r2SCAN predicts that α-PbO2-type magnesium fluoride has a thermal-expansion term (dE_g/dT)_TE at 300 K of -0.23 meV/K, a band gap shift due to zero-point lattice expansion of -83 meV and a lattice-expansion term of the band-gap renormalisation at 300 K of -116 meV.
SevenNet-0 (machine-learned potential) gives Ba2Zn2O2SeTe [P3m1] (remark: without LO-TO splitting) a maximum zone-center phonon frequency (no LO-TO splitting) of 504 cm⁻¹.
r2SCAN predicts that EuTl2Sn [Cmcm] has a magnetization M of 0.0 Bohr magnetons per atom.
r2SCAN + SOC gives electron transport in HoBi (holmium bismuthide) [Fm-3m] (remark: The undoped crystal's own electrons and holes change the coefficient by 10 μV/K or more up to 10²¹ per cm³ at 300 K, up to 10²¹ at 600 K and up to 10²¹ at 900 K, and the second set's often at heavier doping and lower temperature too. Those values hang on the overlap, and on giving electrons and holes the same relaxation time. r2SCAN can close a real gap. In the DFT code and without spin-orbit coupling, HSE06 gives these bands no gap) a maximum power factor per unit relaxation time (PF/τ) at 300 K of 1.2 ×10¹⁰ W/(m K² s), a maximum power factor per unit relaxation time (PF/τ) at 600 K of 4.7 ×10¹⁰ W/(m K² s) and a maximum power factor per unit relaxation time (PF/τ) at 900 K of 9.9 ×10¹⁰ W/(m K² s).
PBEsol predicts that BaLaPd2Sb2 [P-3m1] has a ρ0λ within the basal plane of 20.40 10⁻¹⁶ Ω m², a ρλ figure of merit for c-axis transport of 883.7 10⁻¹⁶ Ω m², a Hill-averaged Poisson ratio of 0.339, an aggregate compressional wave velocity VP of 3.711 km/s, a transverse elastic wave velocity in the polycrystal of 1.831 km/s and a Debye temperature (elastic) of 204.3 K.
r2SCAN+DMFT at 600 K with U = 6.5 eV and a fixed double counting, paramagnetic gives Sc8Fe3Ru4 [Pm-3m] (u: 6.5, double counting: fixed, bands: r2scan, kelvin: 600) a DMFT bandgap Eg in the PM phase of 0.0 eV, a DMFT mass enhancement of 1.35, a Sommerfeld coefficient γ per formula unit from DMFT of 48.4 mJ/(mol K²), a largest screened local moment along one axis from paramagnetic DMFT of 0.54 μ_B and a largest equal-time local moment along one axis in DMFT of 1.68 μ_B.
r2SCAN predicts that the 119Sn Mössbauer spectrum of BaSn(PO4)2 [C2/m] has a Sn isomer shift relative to CaSnO3 or SnO2 of -0.21 mm/s, a Sn Mössbauer ΔEQ of 0.30 mm/s, a zz component of the Sn electric-field-gradient tensor in its principal axis system of -3.57 ×10²¹ V/m² and an asymmetry parameter η of the Sn EFG tensor of 0.08.
r2SCAN predicts that Sc3RhGa3Ge2 [P-62m] has a wavelength of the dip in reflectivity of 390 nm and a reflectivity at the dip of 47 %.
PBEsol gives HfTiWAl2Ga [P2/m] ((2,2) superlattice) a bulk modulus B0 of 150 GPa.
r2SCAN and r2SCAN+rVV10 gives CH3LiO3 [Pna21] a refractive index na (E ∥ a) of 1.509, an index of refraction for b-polarized light of 1.378 and a n (E ∥ c) of 1.537.
PBEsol predicts that rock-salt tin telluride [Fm-3m] has a VRH shear modulus G of 31.56 GPa, a VRH-averaged elastic modulus E of 77.55 GPa, an elastic modulus C11 of 139.7 GPa, an elastic modulus C12 of 1.54 GPa, an elastic modulus C44 of 17.53 GPa and a largest normal-mode wavenumber at the simulation cell's Brillouin-zone center of 85.05 cm⁻¹. As measured, it has a shear modulus of 20.8 GPa (isotropic average of measured elastic constants), a Young's modulus of 51.2 GPa (ultrasonic pulse echo), a C11 of 109.3 GPa (298 K), a C12 of 7.5 GPa (298 K) and a C44 of 9.7 GPa (rock salt, 293 K).
r2SCAN+rVV10 gives TlScF6 [R-3] a cell volume per atom of 14 Å^3/atom.
r2SCAN predicts that SrAu2In2 [I4/mmm] has a D(EF) with spin-orbit interaction of 0.48 per eV per atom.
HSE06 predicts that LiUO2(BO3) [P21/c] has a calculated bandgap energy of 4.0 eV.
r2SCAN predicts that Ac2TiN3H [Immm] has a formation energy relative to the convex hull of 4 meV atom⁻¹, a crystal binding energy relative to isolated atoms of 5.43 eV atom⁻¹, a crystal density of 8.65 g cm⁻³ and an E_form (SOC) of -1.365 eV atom⁻¹.
r2SCAN+rVV10 with HSE06 band edges predicts that monolayer Bi2Se3 on WSi2(110) (remark: the sheet didn't stay whole; this method failed a lab check: a barrier's change between two contacts, against spectra) has a p-type Schottky barrier height of 1.597 eV.
r2SCAN gives CaHf2P3 [P-3m1] a reflectance at a wavelength of 450 nm of 39 %, a reflectance at a wavelength of 550 nm of 32 %, a reflectance at a wavelength of 633 nm of 25 % and a reflectance at a wavelength of 650 nm of 25 %.
r2SCAN predicts that NiScIO6 [P-31c] has a DOS effective mass md* of the conduction band of 1.9 m_e, a conduction band effective density of states Nc at 300 K of 6.7e+19 cm^-3, an energy difference from the first conduction band to the next with the same spin of 0.32 eV, a hole eff. mass of 4.2 m_e, a valence band DOS mass of 9.9 m_e and a VB effective density of states at 300 K of 7.8e+20 cm^-3.
r2SCAN+rVV10 predicts that HgAuTe2 [P21/c] has a cell volume per atom of 27 Å^3/atom.
r2SCAN predicts that FePdSb4 [P2/m] has a distance between the nearest iron and antimony atoms of 2.53 angstrom and a distance between the nearest palladium and antimony atoms of 2.70 angstrom.
r2SCAN gives La2Pd3PtGa4 [P-4m2] a density of states at the Fermi energy of 0.65 per eV per atom.
r2SCAN gives MgSiTeO6 [P-31c] (300 K) a lattice thermal conductivity κL of 16 W m⁻¹ K⁻¹, an isotopically pure lattice thermal conductivity of 16 W m⁻¹ K⁻¹, a lattice thermal conductivity at a grain size of 100 nm of 9.2 W m⁻¹ K⁻¹, a phononic thermal diffusivity of 6.0 mm²/s, a volumetric heat capacity at constant volume of 2.67 MJ/(m³ K) and a heat-capacity-weighted anharmonic linewidth (% of frequency) of 0.94.
HSE06 gives the (101) surface of Hf2Ru [P4/mmm] (12.3 Å film) a workfunction of 3.8 eV.
HSE06 gives CsDyMnCl6 [P312] (remark: 4f moments left out) a magnitude of the largest Mn magnetic moment within atomic spheres of 4.51 μ_B.
PBEsol predicts that KNaZn2P2 [P-3m1] has an elastic modulus C13 of 13.49 GPa, an elastic modulus C33 of 44.62 GPa, an elastic modulus C44 of 18.63 GPa, a Hill-averaged Poisson ratio of 0.218, an aggregate compressional wave velocity VP of 5.058 km/s and a transverse elastic wave velocity in the polycrystal of 3.038 km/s.
PBEsol predicts that LaAuSe2 [C2/m] (remark: doubtful) has an average ε∞ of 8.948 and a zero-frequency electronic refractive index (directional average) of 2.991.
r2SCAN+rVV10 gives InAsSe [Pnma] an exfoliation energy of 21.6 meV/Å^2.
r2SCAN shifted to the HSE06 gap gives TlBC4N4 (thallium tetracyanoborate) [I41/a] an ordinary refractive index at 589 nm of 1.74 and a real part of the refractive index for E ∥ c at 589 nm of 1.72.
r2SCAN+rVV10 predicts that the (0 0 1) surface of AgMg2InS4 [Cm] has a surface energy γ of 0.6 J/m².
r2SCAN gives Sr6Nb2O11 [P1] an elastic tensor component C24 of 1.5 GPa, an elastic tensor component C25 of -0.9 GPa, an elastic tensor component C26 of 5.4 GPa, an elastic tensor component C34 of -0.5 GPa, an elastic tensor component C35 of -1.5 GPa and an elastic tensor component C36 of 0.8 GPa.
r2SCAN gives La3TaS7 [Cmcm] a crystal density of 5.097 g cm⁻³, an average nearest-neighbor distance ⟨dNN⟩ of 2.602 angstrom, a unit-cell parameter a of 13.47 angstrom, a cell parameter along the b axis of 8.657 angstrom, a length of lattice vector c of 9.184 angstrom and an average S-site bond length (first coordination sphere) of 2.667 angstrom.
r2SCAN predicts that D0a MoNi3 has a ZPE-induced relative change in equilibrium volume of 0.42 % of volume, an equilibrium volume at 300 K of 11.65 Å^3/atom, a ρ(300 K) of 9.70 g cm⁻³, a B_static of 254 GPa, a volumetric elastic modulus at 0 K of 249 GPa and a volumetric elastic modulus at 300 K of 244 GPa. Experimentally, MoNi3 (Pmmn) has a volume of 11.90 Å³/atom (diffraction).